HSE06 gives Sn5SeS4 [Cmc2_1] a calculated band gap of 1.60 eV. Experiment gives SnS0.8Se0.2 (alloy, orthorhombic, Pnma) a smallest direct gap of 1.2 eV (film, UV-Vis transmission). HSE06 predicts that BaCoP [Cmce] has a calculated band gap of 0.00 eV. r²SCAN+rVV10 gives CsAg5Te3 [P4_2/mnm] a calculated band gap of 0.17 eV. HSE06 gives BeCd2Zn3Te6 [P3m1] a calculated band gap of 1.80 eV. r2SCAN predicts that CdMnCr4S8 [F-43m] has a calculated band gap of 1.20 eV. HSE06 gives GeBi2Te4 [I-4m2] a calculated band gap of 0.17 eV. When GeBi2Te4 (R-3m) is measured, the band gap is 0.2 eV (0 K). HSE06 gives LiSbTeO6 [P-31c] a calculated band gap of 4.33 eV. HSE06 gives a random alloy of V1.5Ti0.5O3 [C2/c] a calculated band gap of 1.12 eV. GW (G0W0@r²SCAN) gives AgPN2 [I-42d] a calculated band gap of 3.48 eV. HSE06 gives Pb2Cu2Cl7 [C2/m] a calculated band gap of 1.03 eV. revPBE+D3 gives beta-Ge3N4 a calculated band gap of 2.08 eV. HSE06+D3 gives TiSnPtS6 [R3] a calculated band gap of 1.57 eV. HSE06+D3 gives CdSbAs [I2_12_12_1] a calculated band gap of 0.46 eV. r²SCAN+U predicts that MgFe2AsO4 [C2/c] has a calculated band gap of 0.00 eV. HSE06 predicts that Cd5OSe4 [I-4m2] has a calculated band gap of 1.26 eV. HSE06 predicts that the (10-10) surface of PtAg5 [P-62m] (17.0 Å film) has a calculated band gap of 0.00 eV. HSE06 gives InBi [Immm] a calculated band gap of 0.00 eV. HSE06 gives Ba2ZrS4 [P2_1/m] a calculated band gap of 3.30 eV. HSEsol predicts that BaCdAsF [P4/nmm] has a calculated band gap of 1.61 eV. r²SCAN+D4 gives CeWO4Cl [Pc] a calculated band gap of 0.69 eV. HSEsol predicts that BaCaSnAs2 [Cmc2_1] has a calculated band gap of 0.97 eV. HSE06 predicts that CaF2-type NiSi2 (+3.6% biaxial strain in the (111) plane, other dimensions held) has a calculated band gap of 0.00 eV. HSE06 gives Li4PtCrO6 [C2] a calculated band gap of 1.79 eV. N12 predicts that SiSe2 [P-3m1] has a calculated band gap of 0.54 eV. Measurements on SiSe2 (phase not stated) find a band gap of 2.4 eV.